DFT results

Ca2Mn2Ni15 in R-3m by DFT (r2SCAN) → volume per atom 12.7 Å^3/atom
Ag10PtAu in Fmmm by DFT (r2SCAN) → volume per atom 17.1 Å^3/atom
Zr2Co4P3 in P-62m by DFT (r2SCAN) → volume per atom 12.7 Å^3/atom; vs lab value: volume 12.90 Å³/atom (diffraction)
Ba3GeO in I4/mcm by r2SCAN+rVV10 → volume per atom 30.4 Å^3/atom
Y3Pt2Ga in P4/mmm by mBEEF → volume per atom 21.8 Å^3/atom
Sc3Mg3CuGe2 in P-62m by DFT (r2SCAN) → volume per atom 18.9 Å^3/atom
coesite (silicon dioxide) by DFT (r2SCAN) → volume per atom 11.5 Å^3/atom; vs lab value: volume 12.71 Å³/atom (diffraction)
Ni2CrS4 in Imma by r2SCAN+rVV10 → volume per atom 15.7 Å^3/atom
CdZnIn4Se4S4 in Pm by r2SCAN+rVV10 → volume per atom 25.2 Å^3/atom
Zr2TiMo3N6 in P312 by DFT-PBEsol → volume per atom 10.4 Å^3/atom
Sn2SbTe in P4/mmm by rev-vdW-DF2 → volume per atom 30.5 Å^3/atom
BaZrGeO5 in C2/c by rigid-ion Morse (force field) → volume per atom 15.2 Å^3/atom
LiAu5Si in P4/mmm by DFT (r2SCAN) → volume per atom 17.0 Å^3/atom
GeSi5 in Imm2, at 6 GPa by DFT (r2SCAN) → volume per atom 19.4 Å^3/atom
Zr2Se in P63/mmc by DFT (r2SCAN) → volume per atom 21.9 Å^3/atom; vs lab value: Zr2Se (Pnnm): volume 19.91 Å³/atom (diffraction)
Ga4AlAs3N2 in C2, at 8 GPa by HISS → volume per atom 15.9 Å^3/atom